Simulation summary

formula; symmetry; system; measured; method; remark; result
Ti2CoRh; P4/mmm; -; -; r²SCAN; -; "reflection dip wavelength λ_dip 570 nm; reflectance at the dip minimum 44 %"
ordered Mg0.25Hg0.25Zn0.5S; R3m, rhombohedral; +1.2% biaxial strain in the (0001) plane; -; HSE; -; lowest optical-branch frequency at the BZ center (negative for an imaginary mode) 34.67 cm^-1
a-Si–N–O (40 at.% Si, 40 at.% N and 20 at.% O); -; hydrogen on the nitrogen site, mean over sites, Fermi level at the valence band's top, against H2 molecules and N2 molecules; -; HSE; "this method failed its lab check in oxides; a learned potential made the glass; a lower structure may be missing"; "defect formation energy E_f in the +2 charge state 0.45 eV; defect formation energy E_f in the +1 charge state 2.04 eV; defect formation energy E_f in the 0 charge state 3.46 eV; defect formation energy E_f in the -1 charge state 7.25 eV"
pyrochlore terbium titanate; -; -; bulk modulus 199 GPa (high-pressure X-ray diffraction); r²SCAN; -; bulk elastic modulus 207 GPa
Pt2NiSe6; C2/m, monoclinic; -; -; r2SCAN+rVV10; -; average volume per atom 22 Å3/atom
C4H6AgN3; I-42d, tetragonal; -; -; r2SCAN+rVV10 shifted to the HSE06 gap; -; "long-wavelength index of refraction 1.76; high-frequency dielectric constant 3.10; real part of the complex refractive index at 589 nm 1.79; static electronic birefringence 0.045; Δn at 589 nm 0.050; Abbe's number 33"
AlCuGd(10-10) surface; P-62m, hexagonal; -; -; r²SCAN; -; electron work function 3.0 eV
RuNa2H2F8; C2/m, monoclinic; -; -; r²SCAN; -; "mh* along b 35 m_e; mh* (∥ a) 47 m_e"
Ga2BaSi2O8; C2/c, monoclinic; silicon antisite on the gallium site, site 8f at 0.08 0.12 0.53, in the growth that favours it most; -; r2SCAN with HSE06 band edges; further charges may be stable; ΔEf(q = +1) with the Fermi energy at the VBM -4.21 eV
AlAg6; I4/mmm, tetragonal; -; -; r²SCAN; metallic, and in good metals electrons carry most of the heat; "B/G 3.45; longitudinal elastic wave velocity (vl) 3.93 km s⁻¹; shear sound velocity 1.80 km s⁻¹; Debye velocity 2.03 km s⁻¹; Debye temperature θD 235 K; κL,min 0.63 W/m-K"
IrPTe; P2_13, cubic; electrons; -; r2SCAN+SOC; The undoped crystal's own electrons and holes change the coefficient by 10 μV/K or more up to 10¹⁸ per cm³ at 900 K, and the second set's often at heavier doping and lower temperature too. Those values hang on the gap, and on giving electrons and holes the same relaxation time. r2SCAN usually makes a gap too narrow. HSE06 gives these bands a gap of 1.45 eV; "S (900 K, doping 1e+18 cm⁻³) -506 uV/K; S (900 K, doping 1e+19 cm⁻³) -402 uV/K; S (900 K, doping 1e+20 cm⁻³) -217 uV/K; S (900 K, doping 1e+21 cm⁻³) -100 uV/K"
Sn3Pd2Y3; P-62m, hexagonal; -; -; r²SCAN; -; "intensity reflection coefficient at 450 nm 47 %; intensity reflection coefficient at 550 nm 47 %; intensity reflection coefficient at 633 nm 57 %; intensity reflection coefficient at 650 nm 58 %"
Cr6Ta7; R-3m, rhombohedral; -; -; r²SCAN; -; magnetic moment per atom 0.0 Bohr magnetons per atom
PdNdAs; P6_3/mmc, hexagonal; -; -; HSE; 4f levels left out; computed band gap Eg 0.0 eV
K2TlRh3F12; R-3m; -; -; r2SCAN shifted to the HSE06 gap; -; "n(E ⊥ c) at 589 nm 1.83; c-axis refractive index at 589 nm 1.72"
Au2SrGeS2Se2; C2, monoclinic; on the lattice of SrAg2GeS2Se2; -; DFT-LDA; -; mean density of states in a window of roughly ±0.2 eV centred on EF 0.033 states/eV per atom